Calculated properties

r2SCAN+rVV10 predicts that Al8 Fe4 Hf1 (space group #139) (at p = 5 GPa) has a V/N of 13.4 Å3/atom. r2SCAN+rVV10 gives Cl6 Li1 Tl1 Zr1 (space group #163) an effective mass of electrons in the (001) plane of 2.5 m₀ and an electron effective mass along [001] of 1.5 m₀. DFT-PBEsol predicts that Ag2Cu2TiTe4 (space group I-42m) (remark: without LO-TO splitting) has a highest-frequency Γ mode without LO–TO splitting of 274 cm^-1. DFT (r2SCAN) gives Mo6 Nb5 Sc1 (space group #71) a real permittivity ε′ at 633 nm of -4.0 and an ε2 at 633 nm of 19. hybrid DFT (HSE06) gives BiSc3S6 (space group P21/m) a theoretical band gap of 2.43 eV. PBE0 predicts that Bi2 Cl8 Hg3 S2 (space group #12) has a V/N of 27.9 Å3/atom. When Bi2 Cl8 Hg3 S2 (C2/m) is measured, the volume is 26.40 Å³/atom (293 K, diffraction). r2SCAN+rVV10 with HSE06 band edges gives Fe on Nb's site in KCu2NbSe4 (space group Ama2) a N_unpaired (q = +1) of 2, a N_unpaired (q = 0) of 3, a N_unpaired (q = -1) of 4 and a N_unpaired (q = -2) of 5. r2SCAN+U predicts that Fe1 O6 Sb1 Ti1 (space group #102) (temp. 600 K) has a median mean free path Λ of thermal energy carriers of 21 nm, a median heat-carrier speed of 4.1 km s⁻¹ and a median lifetime of heat-carrying phonons of 4.7 ps. DFT (r2SCAN) predicts that Ca1 In3 Pd1 (space group #62) has an abs(CQ) for Pd of 13.8 MHz and a max. NQR freq. (Pd) of 4.09 MHz. r2SCAN+U+rVV10 gives Cl6 Cr1 Cu1 K1 (space group #5) an electron effective mass mn* (density of states) of 17 m₀, a conduction band effective density of states Nc at 300 K of 1.8e+21 cm⁻³, a CB1–CB2 separation within the CBM spin channel of 1.34 eV, a mdh* of 18 m₀, an effective density of states for holes at T = 300 K of 2e+21 cm⁻³ and an energy separation to the next valence band of the same spin of 0.36 eV. DFT (r2SCAN) gives the (1 1 0) Au3 Pt1 surface (space group #47) (d_slab = 11.6 Å) a mean nearest-neighbour (NN) spacing of 2.832 Å, a height difference between the highest and lowest nuclei in the film of 9.564 Å and a shortest interatomic distance d_min of 2.797 Å. r2SCAN with spin–orbit coupling gives p-type conduction in Na2 S1 (space group #62) a peak τ-scaled power factor σS²/τ at 300 K of 20 ×10¹⁰ W/(m K² s), a peak τ-scaled power factor σS²/τ at 600 K of 44 ×10¹⁰ W/(m K² s) and a peak τ-scaled power factor σS²/τ at 900 K of 56 ×10¹⁰ W/(m K² s). DFT (r2SCAN) predicts that Sn1 Ta14 W1 (space group #65) has a Ta 5d PDOS at EF (states/eV/Ta atom) of 0.97, a W 5d PDOS at EF (states/eV/W atom) of 0.51, a Sn 5s PDOS at EF (states/eV/Sn atom) of 0.055 and a Sn 5p PDOS at EF (states/eV/Sn atom) of 0.23. r2SCAN+rVV10 gives Pcca BiGaO3(010) grown on P3221 SiO2(10-10) a minimum interfacial distance of 1.61 Å. DFT (r2SCAN) predicts that Ga2 La4 O1 (space group #139) has a N(EF) of 0.58 per eV per atom. r2SCAN+U gives the (010) surface of Cs2Ni(NO3)4 (space group P-1) (ending in half a plane of O over half a plane of O, half a plane of O, N, half a plane of O and N) an occupied surface-state energy relative to the VBM of 1.02 eV, a depth of empty surface states below the conduction band minimum of 0.69 eV and a directionally averaged tensile surface stress of -0.2 N/m.